lanthanum hafnium oxynitride (LaHfO2N) in Ima2, no. 46 was studied in r2SCAN, where its ΔH_f equals -3.1 eV per atom. KPb3Se4 in Pm-3m, no. 221 was studied in r2SCAN, where its D_calc equals 6.98 g cm⁻³, its energy relative to competing phases equals 96 meV/atom, its energy of cohesion equals 3.12 eV per atom and its electronic density of states at the Fermi level N(E_F) equals 0.64 per eV per atom. Within PBEsol, bcc rubidium is found to have an average volume per atom of 86 Å³/atom. Measurements on it find a volume of 88.14 Å³/atom (77 K, diffraction). GaBP2 in P-4m2, no. 115 was studied in PBEsol, where its ΔH_f equals -0.2 eV per atom. Within r2SCAN, Ca2Ni5B2 in R-3m, no. 166 is found to have a calculated band gap E_g of 0.0 eV. KRhS2 in R-3m, no. 166 was studied in r2SCAN, where its D_calc equals 4.27 g cm⁻³ and its energy relative to competing phases equals -63 meV/atom. PdGeP in Pbca was studied in r2SCAN+rVV10, where its D_calc equals 7.06 g cm⁻³, its energy relative to competing phases equals 89 meV/atom, its energy of cohesion equals 4.32 eV per atom and its electronic density of states at the Fermi level N(E_F) equals 0.05 per eV per atom. RePt in Pmma, no. 51 was studied in PBEsol, where its isotropic aggregate V_S equals 2.619 km s⁻¹ and its Debye characteristic temperature from elastic data equals 357.1 K. zirconium nitride fluoride (ZrNF) in R-3m, no. 166 was studied in r2SCAN+rVV10, where its net spin moment equals 0.0 μ_B/atom. Within mBJ, villiaumite (sodium fluoride) (at 3 GPa) (remark: doubtful) is found to have a hole effective mass m_h* harmonically averaged over directions of 3.572 mₑ. Within PBE, RuGa2 in Fddd, no. 70 is found to have a net spin moment of 0.0 μ_B/atom. Within PBEsol, antifluorite potassium telluride (-1% biaxial strain in the (001) plane) is found to have a CBM effective mass of 0.29 mₑ. ScWTcOs in F-43m, no. 216 was studied in r2SCAN, where its average volume per atom equals 16 Å³/atom. Within r2SCAN+rVV10, Sr4IrPt3 in Pmma is found to have a net spin moment of 0.0 μ_B/atom. Within r2SCAN, ScHfRh6Be in F-43m, no. 216 is found to have a bulk modulus B of 211 GPa. NaMn3Nb4O12 in Im-3, no. 204 was studied in r2SCAN, where its ΔH_f equals -2.5 eV per atom.